Computed values

Ni<sub>3</sub>Sn<sub>4</sub> [C2/m] / vdW-DF3-opt2 / a-axis length: 12.234 angstrom / unit-cell parameter b: 4.057 angstrom / lattice constant c: 5.237 angstrom / lattice parameter β: 104.89 degrees; vs experiment: a = 12.214, b = 4.06, c = 5.219 Å (diffraction, on the paper's own axes)
YPd<sub>6</sub>Cu<sub>6</sub> [C2/m], cadmium replacing palladium (Cd<sub>Pd</sub>) (site 3 of 3), 1 out of 12 / r2SCAN / a-axis length: 9.891 angstrom / unit-cell parameter b: 8.792 angstrom / lattice constant c: 4.977 angstrom / mean dopant–neighbour distance over the 14 closest atoms: 2.884 angstrom / change in average atomic volume: 1.319 %
Ag4Au4Al [Cm], +2% biaxial strain in the (001) plane / r2SCAN / a-axis length: 12.39 angstrom / unit-cell parameter b: 4.229 angstrom / lattice constant c: 8.570 angstrom / ρ<sub>calc</sub>: 13.33 g/cc / mean nearest-neighbor separation: 2.790 angstrom / smallest first-neighbour distance of silver: 2.785 angstrom
Ba<sub>2</sub>Si<sub>3</sub>O<sub>8</sub> [P2<sub>1</sub>], under biaxial strain of -0.75% in the (001) plane / r2SCAN / a-axis length: 12.38 angstrom / unit-cell parameter b: 4.657 angstrom / lattice constant c: 14.07 angstrom / ρ<sub>calc</sub>: 3.995 g/cc / mean nearest-neighbor separation: 1.772 angstrom / smallest first-neighbour distance of oxygen: 1.580 angstrom; vs experiment: unstrained Ba2Si3O8 (P21/c): density 3.93 g/cm³
Nb<sub>5</sub>Te<sub>4</sub> [I4/m], vanadium replacing niobium (7-fold site), 1 out of 15 / PBEsol / a-axis length: 10.24 angstrom / lattice constant c: 3.625 angstrom / mean dopant–neighbour distance over the 7 closest atoms: 2.772 angstrom / change in average atomic volume: -0.712 %
CsCl-type ErAu / HSE06 / a-axis length: 3.554 angstrom; vs experiment: a = 3.535 Å (diffraction)
MgTaRuIr [F-43m], Li substituting for Mg, 1 in 8 / r2SCAN / a-axis length: 6.218 angstrom / mean dopant–neighbour distance over the 8 closest atoms: 2.674 angstrom / change in average atomic volume: -0.796 %
Pb<sub>2</sub>OPo [P4/nmm] / HSE06 / a-axis length: 4.792 angstrom / lattice constant c: 9.762 angstrom / ρ<sub>calc</sub>: 9.473 g/cc / mean nearest-neighbor separation: 2.612 angstrom / average Pb nearest-neighbor distance: 2.399 angstrom
diaoyudaoite (NaAl<sub>11</sub>O<sub>17</sub>) / vdW-DF-cx / a-axis length: 5.625 angstrom / lattice constant c: 22.684 angstrom; vs experiment: a = 5.618, c = 22.62 Å (diaoyudaoite, single crystal, single-crystal X-ray diffraction)
cochromite (CoCr<sub>2</sub>O<sub>4</sub>) / LAK / a-axis length: 8.409 angstrom; vs experiment: a = 8.319 Å (spinel)
NbNi<sub>5</sub> [F-43m] / r2SCAN / a-axis length: 6.528 angstrom / ρ<sub>calc</sub>: 9.226 g/cc / mean nearest-neighbor separation: 2.433 angstrom / smallest first-neighbour distance of niobium: 2.707 angstrom / maximum first-shell bond length around niobium: 2.827 angstrom
Ra<sub>2</sub>MgSb<sub>2</sub> [Ibam], potassium replacing radium (K<sub>Ra</sub>), 1 out of 12 / r2SCAN / a-axis length: 7.635 angstrom / unit-cell parameter b: 14.76 angstrom / lattice constant c: 7.167 angstrom / mean dopant–neighbour distance over the 8 closest atoms: 3.759 angstrom / change in average atomic volume: -0.502 %